| Compound | Space group | Case | Functional | Result | expt. |
|---|---|---|---|---|---|
| Cu3FeCaBaAs4 | Cmmm | - | r²SCAN | mean atomic volume 19.5 Å^3/atom | - |
| GaPdNi | P4/nmm | - | r²SCAN | EFG tensor eigenvalue Vzz for Ni 1.36 ×10²¹ V/m²; nickel electric field gradient (EFG) asymmetry parameter 0.00; absolute value of the nuclear quadrupole coupling constant of nickel 5.35 MHz; highest nuclear quadrupole resonance frequency of nickel 2.67 MHz; EFG tensor eigenvalue Vzz for Pd -5.39 ×10²¹ V/m²; palladium electric field gradient (EFG) asymmetry parameter 0.00 | - |
| HfCu2RbCl8 | P-1 | - | r2SCAN+rVV10 | hole effective mass at 7 degrees from the crystallographic c direction 15 m_e; hole effective mass at 8° from the a* axis 26 m_e | - |
| rutile MnF2 | - | - | r2SCAN+U and HSE06 | ε∞ 2.28; ionic contribution to the dielectric constant 5.04; n 1.51; double refraction 0.028; optical reflectivity at photon energies below Eg 0.041; electronic dipole polarizability 2.83 Å³ per formula unit | electronic permittivity 2.25 (rutile, single crystal, along c, infrared reflectivity), refractive index 1.476 (rutile, single crystal), size of the birefringence 0.029 (at 632 nm) |
| ZrHfO4(1 0 0) slab | I41md | O termination above HfZrO2 | r²SCAN | occupied surface-state energy relative to the VBM 0.22 eV; E_CBM − ESS (lowest unoccupied surface state) 0.37 eV; directionally averaged tensile surface stress 0.9 N/m | - |
| AlCu2Ba2F12 | P-1 | - | r²SCAN | average on-site force constant of Ba 77 N/m; average on-site force constant of Cu 316 N/m; average on-site force constant of Al 361 N/m; average on-site force constant of F 117 N/m | - |
| Ti2I3Br3 | Pm | - | r2SCAN+U+rVV10 | EFG tensor eigenvalue Vzz for Ti -8.42 ×10²¹ V/m²; titanium electric field gradient (EFG) asymmetry parameter 0.29; absolute value of the nuclear quadrupole coupling constant of titanium 50.3 MHz; highest nuclear quadrupole resonance frequency of titanium 10.7 MHz | - |
| IrLaP | I41md | - | r²SCAN | ε2^inter(0.5 eV) 23; ε2^inter(0.75 eV) 20; ε2^inter(1 eV) 21; ε2^inter(1.25 eV) 22; ε2^inter(1.5 eV) 20; ε2^inter(2 eV) 16 | - |